Simulation summary

r2SCAN+rVV10 with HSE06 band edges run on CsYCdSe3 [No. 63], missing Cd atom (remark: further charges may be stable) finished: E(+2/0) - E_VBM = 0.27 eV, E_CBM - E(+2/0) = 2.87 eV, E(-1/-2) - E_VBM = 1.19 eV, E_CBM - E(-1/-2) = 1.95 eV
DD-r2SCANH with spin-orbit coupling run on KSi3As3 [No. 31] finished: computed energy gap = 1.7 eV
DFT (r2SCAN) run on Ni2IrZn4 [No. 139] finished: shear modulus μ = 62.6 GPa, E = 166 GPa, Poisson's ratio = 0.32, density = 9.85 g/cc, bulk modulus = 156 GPa, universal anisotropy index A^U = 2.5
DFT (r2SCAN) run on SrCmAtO6 [No. 163] finished: maximum spin moment within an atomic sphere = 6.31 Bohr magnetons
r2SCAN with HSE06 band edges run on hafnium(IV) sulfide (HfS2) [No. 227], substitutional Sc impurity at the Hf site, under the most favorable growth conditions for the defect (remark: further charges may be stable) finished: defect formation energy at mid-gap = 0.53 eV
DFT (r2SCAN) run on ZrRh5Ga4 [No. 123] finished: mean Bader charge on zirconium atoms = 1.50 e, mean Bader charge on rhodium atoms = -0.82 e, mean Bader charge on gallium atoms = 0.65 e
DFT-PBEsol run on WSi2 [Pnma], -1.6% biaxial strain in the (001) plane finished: V/N = 14 Å³ per atom; vs measured: unstrained WSi2 (I4/mmm): volume = 13.48 Å³/atom (diffraction)
DFT (r2SCAN) run on tricalcium tellurate (Ca3TeO6) [No. 148] finished: maximum polar-mode LO frequency ωLO = 725 1/cm
DFT-PBEsol run on Sr2LaSbO6 [No. 12] finished: min. optical phonon freq. at Γ (imag. as negative) = 69.20 1/cm, mean clamped-ion dielectric constant = 4.097, direction-averaged n(0) = 2.024
DFT (r2SCAN) run on K2CuF8 [No. 12] finished: depth of the opposite-spin VBM below the overall VBM = 0.50 eV, onset of opposite-spin states above the bottom of the conduction band = 0.53 eV
hybrid DFT (HSE06) run on DyPdSb [No. 186], holes finished: absolute Seebeck coefficient S(T = 300 K) at doping level N = 1e+18 cm⁻³ = -13 uV/K, absolute Seebeck coefficient S(T = 300 K) at doping level N = 1e+19 cm⁻³ = -11 uV/K, absolute Seebeck coefficient S(T = 300 K) at doping level N = 1e+20 cm⁻³ = 15 uV/K
DFT (r2SCAN) run on LaYPt2Ge4 [Immm] finished: average volume of lanthanum atoms by Bader partitioning = 22.3 Å³, average volume of yttrium atoms by Bader partitioning = 14.8 Å³, average volume of platinum atoms by Bader partitioning = 23.2 Å³, average volume of germanium atoms by Bader partitioning = 19.2 Å³